crystal & space group & case & functional & remark & result & lab value \\
\hline
RhIr & C2/m & - & r²SCAN & - & reflectance at 450 nm 71 %; reflectance at 550 nm 74 %; reflectance at 633 nm 72 %; reflectance at 650 nm 72 % & - \\
half-Heusler HfCoSb & F-43m & vacant antimony site (Va_Sb), at the allowed chemical potentials that minimize its formation energy & r²SCAN with HSE06 band edges & - & formation energy at the VBM for charge state +1 4.05 eV; formation energy at the VBM for charge state 0 4.78 eV; formation energy at the VBM for charge state -1 5.59 eV; formation energy at the VBM for charge state -2 6.56 eV & - \\
BaAu2Te2S6 & P-1 & - & r²SCAN+rVV10 & - & effective electron mass at 20° to the [1−10] direction 0.95 m_0; effective electron mass at 17° to the [111] direction 1.8 m_0; effective electron mass at 14° to the [110] direction 2.9 m_0 & - \\
CoIr2Pt & P4mm & - & r²SCAN & - & average volume per atom 14 Å3/atom & - \\
La4RuIr2 & C2/m & - & r²SCAN & - & real dielectric function ε_1(633 nm) 4.2; imaginary dielectric function ε_2(633 nm) 24 & - \\
AgAlSe2 & P42/m & - & PBEsol & - & average volume per atom 28 Å3/atom & AgAlSe2 (I-42d): volume 23.83 Å³/atom (diffraction) \\
Ho3Ni6Ga2 & Im-3m & - & r²SCAN & - & unscreened plasma energy of the conduction electrons 2.23 eV; first (lowest) plasmon energy 14.64 eV; plasmonic quality factor −ε_1/ε_2 at 633 nm 0.53; solar-weighted absorptance of an optically thick sample 38 %; VLT (10 nm film) 21 %; mean ε2 over 800–2500 nm (interband only, no Drude term) 46 & - \\
Mn2Co2Ni5 & C2/m & - & MEAM (force field) & - & G_VRH 74.63 GPa; modulus of elasticity (Hill average) 197.1 GPa; ν_VRH 0.321; longitudinal wave velocity of the polycrystalline aggregate 5.743 km/s; aggregate shear-wave velocity V_S 2.952 km/s; θ_D^el 439.5 K & - \\
β-ThCl4(100)/cubic rubidium sulfide (110) & - & - & r²SCAN+rVV10 & - & work of separation 0.163 J m⁻²; shortest interatomic distance across the interface 3.17 Å; interface dipole 0.976 eV & - \\
In6AlSb7 & I-4m2 & - & PET-MAD-S 1.6 (machine-learned potential) & - & elastic stiffness c44 29.83 GPa; ν_VRH 0.286; empirically predicted hardness H_V 3.360 GPa; longitudinal wave velocity of the polycrystalline aggregate 3.693 km/s; aggregate shear-wave velocity V_S 2.021 km/s; θ_D^el 206.8 K & - \\
MgAl2S4 & Pnma & - & r²SCAN & - & shear modulus G 38.6 GPa; Young modulus 98.0 GPa; Poisson's ratio 0.27; crystal density 2.55 g/cm³; modulus of hydrostatic compression 70.4 GPa; universal anisotropic index 0.33 & - \\
La2SbO2 & I4/mmm & - & r²SCAN & - & wavelength at the reflectance minimum 570 nm; dip reflectance 8 % & - \\
Pb2NbO2(SeO3)2Cl & P21 & - & r²SCAN & - & maximum longitudinal piezoelectric coefficient e_33* 1.04 C m⁻²; effective d_33 along the optimum direction 10.0 pC/N; largest piezoelectric shear constant d 11.1 pC/N; hydrostatic d coefficient magnitude 11.1 pC/N; piezoelectric voltage constant g_33 maximized over crystal orientation 36.8 mV m/N; maximum thickness-mode electromechanical coupling coefficient k_t² 3.9 % & - \\
Sr2SCl2 & P-3m1 & - & HSE06+D3 & - & lowest optical-branch frequency at the BZ center (negative for an imaginary mode) 70.71 cm^-1 & - \\
ordered Y3SiSe0.5S1.5 & C2/m & - & r²SCAN & - & mean Bader effective charge Q_B of Y 1.76 e; mean Bader effective charge Q_B of Si -2.12 e; mean Bader effective charge Q_B of Se -1.52 e; mean Bader effective charge Q_B of S -1.59 e & - \\
YPd6In5 & Cmmm & - & r²SCAN & - & N(E_F) 0.33 per eV per atom & - \\
BaWF7 & P21/c & - & r²SCAN+U & - & Ba 5p PDOS per atom integrated over occupied states 5.9; occupied Ba 5p band centre relative to the VBM -10.75 eV; W 5d PDOS per atom integrated over occupied states 2.9; occupied W 5d band centre relative to the VBM -5.74 eV; F 2p PDOS per atom integrated over occupied states 5.6; occupied F 2p band centre relative to the VBM -4.66 eV & - \\
La3RhSe2 & Immm & spin-orbit: if heavy & r²SCAN with the coupling to phonons & - & Sommerfeld coefficient γ (r2SCAN, SOC-corrected where applicable) 17.77 mJ/(mol K²) & - \\
CoNiGe & P63/mmc & - & r²SCAN & - & net magnetic moment μ 0.0 Bohr magnetons per atom & - \\
cubic copper(I) bromide (100) deposited on orthorhombic strontium bismuth tantalate (100) & - & - & r²SCAN+rVV10 with HSE06 band edges & - & valence band step from SrBi2Ta2O9 to CuBr 2.61 eV; conduction band step from SrBi2Ta2O9 to CuBr 1.07 eV & - \\
Mn2NiCuN & P4/mmm & - & r²SCAN & - & interband contribution to ε_2 at 3 eV 13; interband contribution to ε_2 at 5 eV 8.5 & - \\
(110)-oriented BaAl4O7 surface & C2/c & outermost layer AlO, subsurface O, from the bulk band edges & HSE06 & - & surface ionization potential (IP) 6.4 eV & - \\
Mg2Sn5S5Se2 & R3m & -1.6% biaxial strain in the (10-10) plane & MACE-MPA-0 (machine-learned potential) & - & E_strained − E_unstrained 3.024 meV atom⁻¹; average in-plane stress (σ_xx + σ_yy)/2 (tensile > 0) -1.252 GPa & - \\
BaPd & Cmcm & - & r²SCAN & - & thermal pressure slope ∂P_th/∂T along a at 300 K 1.5 MPa/K; thermal pressure coefficient along the b axis at 300 K 1.6 MPa/K; thermal pressure coefficient along the c axis at 300 K 2.0 MPa/K & - \\
Mg2PtCu & Fm-3m & - & r²SCAN & - & shear modulus G 36.8 GPa; Young modulus 98.7 GPa; Poisson's ratio 0.34; crystal density 8.33 g/cm³; modulus of hydrostatic compression 105 GPa; universal anisotropic index 5.7 & - \\
Hf3ZrN & Cm & - & r²SCAN & - & D(E_F) with spin-orbit interaction 0.31 per eV per atom; cohesive energy per atom with spin-orbit coupling (SOC) 6.50 eV per atom & - \\
Ni2ZnP & Pnma & - & r²SCAN & - & CIELAB lightness L* 74; CIELAB a* 1; b* (CIELAB color) 4; CIELAB chroma 4 & - \\
MgIr3Si7 & R-3c & - & r²SCAN & - & real dielectric function ε_1(633 nm) 15; imaginary dielectric function ε_2(633 nm) 12 & - \\
YSc2Pt & Immm & - & r²SCAN & - & average volume per atom 23 Å3/atom & - \\
SbTeSe & C2/m & - & r²SCAN + spin-orbit coupling & The undoped crystal's own electrons and holes change the coefficient by 10 μV/K or more up to 10¹⁹ per cm³ at 300 K, up to 10²⁰ at 600 K and up to 10²⁰ at 900 K, and the second set's often at heavier doping and lower temperature too. Those values, of which some even have their sign reversed, hang on the overlap, and on giving electrons and holes the same relaxation time. r2SCAN can close a real gap. HSE06 gives these bands a gap of 0.21 eV & n_i at 300 K 8.3e+18 per cm³; n_i at 600 K 3.1e+19 per cm³; n_i at 900 K 8.1e+19 per cm³ & - \\
MnFe6Ga & P-6m2 & - & r²SCAN & - & N(E) within ~0.4 eV of E_F 0.670 states/eV per atom; spin polarisation of the electronic states near the Fermi level -50.58 %; maximum spin magnetic moment on a single atom 3.836 μB & - \\
Au4AgSn3 & Pmm2 & - & LDA & doubtful: it relaxed to a cell whose proportions differ from the given one's by over 8% & ΔH_f 0.0 eV per atom & - \\